Calculated properties

1. AuPt in Pm-3m: HSE06 average volume per atom 16 Å^3/atom
2. NiNb in R-3m: r2SCAN average volume per atom 14 Å^3/atom
3. Pd2IrPa in P4/mmm: r2SCAN average volume per atom 17 Å^3/atom
4. Bi2Te3 in Fdd2, +2% biaxial strain in the (100) plane: PBEsol average volume per atom 35 Å^3/atom [observed: unstrained Bi2Te3 (R-3m): volume 33.87 Å³/atom (diffraction)]
5. Mg2SiO4 in I-42d: r2SCAN average volume per atom 11 Å^3/atom [observed: Mg2SiO4 (Pnma): volume 10.31 Å³/atom (77 K, diffraction)]
6. Sn2YMg in P4/mmm: r2SCAN average volume per atom 25 Å^3/atom
7. MgTaPtAu in P4mm: r2SCAN average volume per atom 17 Å^3/atom
8. Zr2AlSe6 in P-1: r²SCAN+rVV10 average volume per atom 25 Å^3/atom
9. Rb2Si2O5 in C2/c: r2SCAN average volume per atom 17 Å^3/atom
10. IO3 in P-1: r²SCAN+D4 average volume per atom 14 Å^3/atom
11. MgGeN2 in R-3m: PBEsol average volume per atom 14 Å^3/atom
12. Ni4Ru2PtIrSi4 in I4mm: HSE06 (remark: doubtful: the cells may be in different spin or electronic states, so their differences needn't come from the stated change) average volume per atom 12 Å^3/atom
13. Cu3WTi4 in P4/mmm, ε_biax = -3% in the (100) plane: r2SCAN average volume per atom 15 Å^3/atom
14. MnBiCa2O6 in C2/m: r²SCAN+U average volume per atom 13 Å^3/atom
15. IrMoTi2 in Fm-3m: LDA average volume per atom 14 Å^3/atom
16. Ba3SbBO3 in P6_3/mmc: r²SCAN+rVV10 average volume per atom 24 Å^3/atom
17. Si4CSn2Ge in P1, 33% unlike-species pairs, Cm ordering: PET-OMAD-S (machine-learned potential) average volume per atom 20 Å^3/atom
18. LaTaO4 in I41/amd: PET-OMAD-S+D3(BJ) (machine-learned potential) average volume per atom 16 Å^3/atom [observed: LaTaO4 (Cmc21): volume 13.70 Å³/atom (diffraction)]
19. V5Ge3C in P6_3/mcm: r2SCAN average volume per atom 13 Å^3/atom
20. VMn2SbO6 in P2_1/c: r²SCAN+U average volume per atom 11 Å^3/atom
21. CuCo3Cr2 in P4/mmm: SevenNet-0 (machine-learned potential) average volume per atom 11 Å^3/atom
22. Li2AcPuO6 in R-3: r²SCAN+U average volume per atom 14 Å^3/atom
23. CuGeC in P3: r2SCAN average volume per atom 15 Å^3/atom
24. PtNb6Ta3 in P2_1/m: r2SCAN average volume per atom 18 Å^3/atom
25. K2NaIrH6 in Fm-3m: OFR2 average volume per atom 13 Å^3/atom
26. LaHfRh2 in P4/mmm: r2SCAN average volume per atom 20 Å^3/atom
27. NbTiN in P4/nmm: mBEEF average volume per atom 13 Å^3/atom
28. ordered Zn0.25Cd0.75S0.25Te0.75 in P3m1: HSE06 average volume per atom 31 Å^3/atom
29. Zn5CdSTe3Se2 in Cm: PBEsol average volume per atom 25 Å^3/atom
30. Ga3PAs2 in I-4m2: r²SCAN+rVV10 average volume per atom 22 Å^3/atom
31. Bi2Ge3Te6 in R-3m: r²SCAN+rVV10 average volume per atom 30 Å^3/atom [observed: Bi2Ge3Te6 (R3m): volume 28.37 Å³/atom (diffraction)]
32. C6H6In2F2Se4 in P-1, at 1 GPa: rVV10 average volume per atom 16 Å^3/atom